Calculated properties

Compound, Symmetry, System, Theory, Remark, Result, lab value
Cs2KYBr6, P21/c, -, r2SCAN+rVV10, -, electron density-of-states effective mass 3.7 m_0; effective DOS N_c (T = 300 K) 1.8e+20 cm⁻³; energy distance from the lowest conduction band to the next 0.00 eV; m_h* 11 m_0; valence-band density-of-states effective mass 14 m_0; VB effective density of states at 300 K 1.3e+21 cm⁻³, -
K2AgAuS2, "P21/c, no. 14", -, "r2SCANh, of the electrons alone, at long wavelengths", -, optical birefringence 0.454; index of refraction 1.907, -
VSbF5, "C2/c, no. 15", -, r2SCAN+U, -, modulus of elasticity in shear 14.1 GPa; Young modulus 37.8 GPa; Poisson's ratio 0.34; calculated density 4.17 g/cc; inverse volume compressibility 32.9 GPa; universal anisotropy 17, -
IrAl6Si2, P-62m, -, MACE-MPA-0 (machine-learned potential), -, wavenumber of the lowest-lying optical phonon at the Brillouin zone centre (negative if imaginary) 81.59 cm^-1, -
diindium trisulfide, "C2/m, no. 12", -, r2SCAN, -, B_0 48 GPa, "In2S3 (I41/amd): bulk modulus 57 GPa (powder, 300 K, synchrotron X-ray diffraction in a diamond anvil cell)"
Gd2BiO2, "I4/mmm, no. 139", "(001) biaxial strain, ε = +2%", PBEsol, -, wavenumber of the lowest-lying optical phonon at the Brillouin zone centre (negative if imaginary) 53.06 cm^-1, -
Ba2AlSi, "P21/m, no. 11", -, r2SCAN, -, ⟨q_Bader⟩(Ba) 1.11 e; ⟨q_Bader⟩(Al) -0.08 e; ⟨q_Bader⟩(Si) -2.14 e, -
BaSrZn2F8, I-4, -, r2SCAN, -, bandgap pressure coefficient α_P 47.8 meV/GPa; calculated V(dE_g/dV) -2.93 eV; calculated derivative of the smallest direct gap with respect to ln V -2.93 eV; inverse volume compressibility 61.2 GPa, -
C12H11ClN2O, "P21, no. 4", -, r2SCAN+rVV10 shifted to the HSE06 gap, -, energy at which direct absorption first reaches 1 per micrometre 4.22 eV; calculated offset of the absorption onset above the band gap 0.01 eV; energy at which direct absorption first reaches 10 per micrometre 4.26 eV; direct absorption coefficient at 589 nm 0.00 per μm; theoretical maximum power conversion efficiency of a 0.5 μm thick solar cell from direct absorption 0.0 %, -
Y2TeS2, "Immm, no. 71", -, phonons at Γ and the response to a field (r2SCAN+rVV10), -, total (electronic + ionic) dielectric constant passed to AMSET 13.2; effective phonon energy for polar optical scattering 31 meV, -
C30H30Er2N2O16, P-1, -, r2SCAN+rVV10, -, principal EFG component V_zz at the N site -7.22 ×10²¹ V/m²; EFG asymmetry (N) 0.13; N quadrupolar coupling constant C_Q (absolute value) 3.57 MHz; highest zero-field quadrupole resonance frequency of the N nuclei 2.79 MHz, -
Cu2CdGeTe2S2, "C2, no. 5", N substitutional on Te, r2SCAN with HSE06 band edges, -, (0/−1) charge transition level above the VBM 0.04 eV; (0/−1) charge transition level below the CBM 1.01 eV, -
Cd on ZnSe(001), -, -, r2SCAN with HSE06 band edges, this method failed a lab check: a barrier's change between two contacts on one III–V crystal; this method failed a lab check: a barrier's change between two nitrides or other such compounds on Si or Ge, n-SBH 1.07 eV; p-SBH 1.22 eV, -
platinum(IV) selenide, "Pbca, no. 61", -, r2SCAN+rVV10, -, formation energy -0.31 eV/atom, -
La2IrPt3Ga4, P-4m2, -, r2SCAN, -, calculated band gap in the presence of spin-orbit coupling 0.00 eV, -
I4/m Hf5Te4(110) on I4/mmm In(110), -, -, r2SCAN+rVV10, -, separation work 1.03 J/m²; minimum atom–atom distance between film and substrate 3.01 Å; work function difference (Hf5Te4 minus In) -0.646 eV, -
Rh2PdAl3, P4/mmm, -, r2SCAN, -, width of the hyperbolic region 0.00 eV; interband ε_2 averaged over 800–2500 nm 28, -
Cr3Ge, Pm-3n, -, PBEsol, -, magnetic moment per atom 0.00 Bohr magnetons per atom, -
Ni5Zn2GaB2, P4/mbm, -, r2SCAN, -, unscreened Drude ħω_p 3.91 eV; lowest unscreened intraband plasma energy over electric-field directions 3.15 eV; lowest plasmon energy 15.55 eV; localised surface plasmon Q factor (−ε_1/ε_2) for 633 nm light 0.40; α_s (opaque sample) 39 %; luminous transmittance of a 10 nm thick film 33 %, -
BaMn2O3, "Immm, no. 71", T = 600 K, r2SCAN+U, -, cubic anharmonic force as a percentage of the harmonic force at classical thermal displacements 28; percentage contribution of four-phonon processes to the scattering of heat-carrying phonons 16; percentage contribution of tunneling to thermal conductivity 18, -
ordered FrI0.25Cl0.75, "Cmmm, no. 65", -, r2SCAN+rVV10, -, I 5p electron count per atom (filled states) 5.7; band center ε_5p − E_VBM of occupied I states -0.20 eV; Cl 3p electron count per atom (filled states) 5.8; band center ε_3p − E_VBM of occupied Cl states -0.90 eV, -
La6WO12, "R-3, no. 148", W on the La site, HSE06, -, (+3/+2) charge transition level above the VBM 3.20 eV; (+3/+2) charge transition level below the CBM 1.36 eV; (+2/+1) charge transition level above the VBM 3.57 eV; (+2/+1) charge transition level below the CBM 1.00 eV; (+1/0) charge transition level above the VBM 3.62 eV; (+1/0) charge transition level below the CBM 0.95 eV, -
YbFe5P3, "Pnma, no. 62", -, r2SCAN, -, minimum iron–phosphorus bond distance d_min 2.27 Å; minimum ytterbium–phosphorus bond distance d_min 2.79 Å, -
TaWCo3Al3, "Pmm2, no. 25", -, HSE06, doubtful: it includes the strain energy of another functional's geometry, formation energy -0.14 eV/atom, -